DFT results

r²SCAN gives the Ni-Au-Ga compound NiAuGa4 (space group P4/mmm) a distance to the convex hull of 9 meV atom⁻¹, a cohesive energy (E_coh) of 3.53 eV/atom, a total DOS at the Fermi energy of 0.32 per eV per atom, a bare electronic specific heat coefficient γ of 4.56 mJ/(mol K²), a mass density of 8.86 g/cm3 and a ΔH_f (incl. SOC) of -0.298 eV/atom. r²SCAN gives wolframite indium niobate (InNbO4) a volume V at room temperature of 12.19 Å3/atom, a crystal density (300 K) of 6.17 g/cm3, a static bulk modulus B_0 of 182 GPa, a modulus of hydrostatic compression at a temperature of 0 K of 178 GPa, a modulus of hydrostatic compression at a temperature of 300 K of 177 GPa and an isobaric heat capacity at room temperature of 114.6 J/(mol K). In experiments on it, the volume is 11.96 Å³/atom (diffraction) and the bulk modulus is 179 GPa (powder, synchrotron X-ray diffraction under pressure). PBEsol+DMFT gives Ni4Sn5Ge3 (nickel tin germanide) (space group P-43m) (uniaxial ε_[001] = +2.4%, ε_⊥ = 0) an electronic heat capacity coefficient of 9.29 mJ/(mol K²). r2SCAN, quasi-harmonic to first order, at constant pressure, with the electrons' part, if any predicts that MgNi3Si2 (magnesium nickel silicide) (space group P63/mmc) has a r2SCAN isobaric heat capacity at room temperature of 137.4 J/(mol K). PBEsol+DMFT gives the Fe-Cu-Al compound FeCuAl (space group P4/nmm) an electronic heat capacity coefficient of 26.538 mJ/(mol K²). r²SCAN predicts that the Gd-Cu compound GdCu2 (space group Imma) has a distance to the convex hull of 0.0 meV atom⁻¹, a cohesive energy (E_coh) of 4.14 eV/atom, a total DOS at the Fermi energy of 0.54 per eV per atom, a bare electronic specific heat coefficient γ of 3.84 mJ/(mol K²) and a mass density of 8.77 g/cm3. r²SCAN predicts that YTiSb (yttrium titanium antimonide) (space group P4/nmm) has a distance to the convex hull of 52 meV atom⁻¹, a cohesive energy (E_coh) of 4.66 eV/atom, a total DOS at the Fermi energy of 0.62 per eV per atom, a bare electronic specific heat coefficient γ of 4.35 mJ/(mol K²), a mass density of 6.11 g/cm3 and a ΔH_f (incl. SOC) of -0.880 eV/atom. r2SCAN+rVV10 predicts that the Ti-Ta-Bi compound TiTaBi (space group P4/nmm) has a distance to the convex hull of 51 meV atom⁻¹, a cohesive energy (E_coh) of 5.39 eV/atom, a total DOS at the Fermi energy of 0.81 per eV per atom, a bare electronic specific heat coefficient γ of 5.73 mJ/(mol K²), a mass density of 11.03 g/cm3 and a ΔH_f (incl. SOC) of -0.111 eV/atom. r2SCAN+rVV10 predicts that La4CSeS2 (space group P2/m) has a distance to the convex hull of 38 meV atom⁻¹, a cohesive energy (E_coh) of 6.04 eV/atom, a total DOS at the Fermi energy of 0.33 per eV per atom, a bare electronic specific heat coefficient γ of 6.24 mJ/(mol K²) and a mass density of 5.87 g/cm3. PBEsol+DMFT predicts that the Ru-Ni compound RuNi (space group Pmmn) has an electronic heat capacity coefficient of 6.734 mJ/(mol K²). r2SCAN+rVV10, harmonic predicts that SnV4O12 (space group C2) has a ratio of the frequencies just above and just below the lowest phonon gap in r2SCAN (1 for a gapless spectrum) of 1.08, an E_ZPE (r2SCAN) of 77.2 meV atom⁻¹ and a r2SCAN vibrational entropy at 298 K of 348 J/(mol K). r²SCAN predicts that Am6HfO12 (americium hafnium oxide) (space group R-3) has a distance to the convex hull of 0.0 meV atom⁻¹, a cohesive energy (E_coh) of 6.18 eV/atom, a total DOS at the Fermi energy of 0.55 per eV per atom, a bare electronic specific heat coefficient γ of 24.7 mJ/(mol K²), a mass density of 10.98 g/cm3 and a ΔH_f (incl. SOC) of -3.399 eV/atom. r²SCAN gives the Zr-Pt-In compound Zr6PtIn (space group Pm-3) a distance to the convex hull of 32 meV atom⁻¹, a cohesive energy (E_coh) of 5.71 eV/atom, a total DOS at the Fermi energy of 1.11 per eV per atom, a bare electronic specific heat coefficient γ of 20.96 mJ/(mol K²), a mass density of 8.40 g/cm3 and a ΔH_f (incl. SOC) of -0.436 eV/atom. PBEsol+DMFT predicts that HfRhPtIn (space group I-4m2) has an electronic heat capacity coefficient of 2.016 mJ/(mol K²). r²SCAN predicts that Sr2PdGa3Al4 (space group P-4m2) has a distance to the convex hull of 56 meV atom⁻¹, a cohesive energy (E_coh) of 3.56 eV/atom, a total DOS at the Fermi energy of 0.31 per eV per atom, a bare electronic specific heat coefficient γ of 7.4 mJ/(mol K²) and a mass density of 4.80 g/cm3. r²SCAN gives neodymium monosulfide (NdS) (space group Fm-3m) a distance to the convex hull of 0.0 meV atom⁻¹, a total DOS at the Fermi energy of 0.45 per eV per atom, a bare electronic specific heat coefficient γ of 2.12 mJ/(mol K²) and a mass density of 6.15 g/cm3. In the lab, it shows a Sommerfeld coefficient of 3.56 mJ/(mol K²) (NaCl type, separated from specific heat at medium temperatures) and a density of 6.23 g/cm³ (x-ray).